Task: estimate the PBE result for alpha-CsCl (Pm-3m, No. 221).
Answer: E_f -1.96 eV atom⁻¹
As measured, it has a formation enthalpy of -443.1 kJ/mol (298.15 K, evaluated thermochemical data).

Q: What does r2SCAN give for YB2C2 (I4/mcm, No. 140)?
A: The DOS(EF) is 0.15 per eV per atom.

Q: What does r2SCAN give for Ca2PtCuAl4 (Amm2)?
A: The DOS(EF) is 0.39 per eV per atom.

Q: What does r2SCAN give for TiGa3 (I4/mmm, No. 139)?
A: The absorption cross section per unit volume of a small sphere in water from 400 to 700 nm is 8.5 μm²/μm³ and the absorption cross section per unit volume of a small sphere in water from 700 to 1350 nm is 3.6 μm²/μm³.

Q: What does r2SCAN+rVV10 give for Al3H7S (P3m1, No. 156)?
A: The basal-plane hole effective mass is 1.7 m₀ and the mh* (∥ c) is 12 m₀.

Q: What does r2SCAN give for Ti6TaZn5 (Immm, No. 71)?
A: The shear modulus of elasticity is 47.2 GPa, the Young's modulus E is 126 GPa, the Poisson ratio (ν) is 0.33, the mass per unit volume is 7.00 g/cc, the bulk modulus B is 123 GPa and the universal anisotropy is 4.8.

Q: What does a dielectric-dependent hybrid + SOC give for the BaSnO3/KNbO3 interface, pseudomorphic on SrHfO3(001)?
A: The hole barrier from BaSnO3 into KNbO3 is -0.646 eV, the computed bandgap of BaSnO3 is 3.26 eV and the computed bandgap of KNbO3 is 2.72 eV.

Q: What does r2SCAN+rVV10 give for Rb4U3Se10 (I4/mmm)?
A: The centroid of the occupied Se 4p PDOS (EF = 0) is -1.75 eV.

Task: estimate the PBEsol result for MnP-type PdSi (Pnma) (-1% biaxial strain in the (001) plane).
Answer: lowest optical phonon frequency at Γ (imaginary shown as negative) 98.55 1/cm

Q: What does HSEsol give for PbBiO2Cl (Cmcm)?
A: The computed energy gap is 2.98 eV.
In experiments on PbBiO2Cl (Cmcm), the optical gap is 2.45 eV (at an unstated temperature, by diffuse reflectance, on a powder).

Task: estimate the r2SCAN+rVV10 result for the (001) surface plane of AgInGa4Te8 (C2, No. 5) (outermost layer Te, subsurface AgGa, from the bulk band edges).
Answer: surface ionization potential 5.61 eV

Task: estimate the r2SCAN with HSE06 band edges result for an O vacancy (VO) in Ba2SrTeO6 (R-3, No. 148) (remark: further charges may be stable).
Answer: 0–0 transition energy for electron capture starting from charge state +2 2.74 eV, Franck-Condon shift dFC for capture of an electron by a center of charge +2 2.04 eV, mean phonon energy of the q → q − 1 electron-capture transition with q = +2 43 meV, S (Huang–Rhys, lower bound) for e⁻ capture at q = +2 47.4 and configuration-coordinate crossing-point barrier for electron capture by the +2 charge state 0.06 eV

Task: estimate the r2SCAN+U result for Na2CuV2O4F6·2H2O (P21/c, No. 14).
Answer: electric field gradient (EFG) Vzz at sodium nuclei 0.56 ×10²¹ V/m², quadrupole asymmetry parameter for sodium 0.73, magnitude of CQ(Na) 1.42 MHz, highest ν_NQR(Na) 0.768 MHz, electric field gradient (EFG) Vzz at copper nuclei -21.2 ×10²¹ V/m² and quadrupole asymmetry parameter for copper 0.50

Task: estimate the r2SCAN result for La3Ag2Al9 (Immm).
Answer: aluminum 3p occupation number per atom 2.2 and centroid of the occupied Al 3p PDOS (EF = 0) -2.94 eV

Task: estimate the r2SCAN result for Fe2SbS3 (Pm).
Answer: Fe 3d projected DOS at the Fermi level (states/eV per Fe atom) 0.35, Sb 5s projected DOS at the Fermi level (states/eV per Sb atom) 0.009, Sb 5p projected DOS at the Fermi level (states/eV per Sb atom) 0.082 and S 3p projected DOS at the Fermi level (states/eV per S atom) 0.16

Q: What does GW (G0W0@HSE06) give for 2H-GaP (-2.25% biaxial strain in (11-20), no Poisson relaxation)?
A: The computed energy gap is 2.11 eV.
Measurements on GaP (P63mc) find a band gap of 2.19 eV (nanostructure, film, 10 K, photoluminescence excitation).

Task: estimate the r2SCAN result for a neutral F vacancy (VF) in Ba2Cu5F14 (C2/c, No. 15) (Wyckoff position 8f (0.03, 0.07, 0.64), in the F-rich limit).
Answer: defect formation enthalpy ΔHf 3.56 eV

Q: What does r2SCAN+rVV10 give for Na2(O2)Br (C2/c, No. 15)?
A: The mass per unit volume is 2.91 g/cc, the energy relative to the most stable decomposition products is 9 meV per atom and the atomization energy per atom is 3.14 eV atom⁻¹.

Q: What does r2SCAN give for NaLi3Zn4F12 (Im-3)?
A: The energy above the ground-state hull is 34 meV per atom, the atomization energy per atom is 3.89 eV atom⁻¹ and the mass per unit volume is 4.11 g/cc.

Q: What does r2SCAN give for B2 CoSi?
A: The net magnetization is 0.46 μB/atom.

Task: estimate the r2SCAN result for SrMg3Cu2 (P6/mmm, No. 191).
Answer: unscreened intraband plasma energy 4.95 eV, minimum unscreened ħω_p over polarizations 4.07 eV, energy of the lowest plasmon mode 10.48 eV, negative of the ratio of the real to the imaginary part of the permittivity at 633 nm 1.6, solar absorptance of an opaque sample 20 % and visible transmittance T_vis at a film thickness of 10 nm 39 %

Task: estimate the r2SCAN result for BaPd2F11 (I4/mcm, No. 140).
Answer: avg. spin mag. moment per Pd (own + induced) 0.49 μ_B

Q: What does r2SCAN+rVV10 give for Mo(110) on KBr(110) (rock salt structure) (remark: this method failed a lab check: a work of adhesion's change between two substrates)?
A: The interfacial cleavage energy is 0.58 J/m2, the work of adhesion (capped at twice the metal surface energy) is 0.58 J/m2 and the contact angle θ is 146 °.

Task: estimate the r2SCAN result for Ni2PdS4 (Fd-3m).
Answer: nickel 3d occupation number per atom 8.5, centroid of the occupied Ni 3d PDOS (EF = 0) -3.10 eV, palladium 4d occupation number per atom 8.9, centroid of the occupied Pd 4d PDOS (EF = 0) -3.34 eV, sulfur 3p occupation number per atom 4.5 and centroid of the occupied S 3p PDOS (EF = 0) -4.58 eV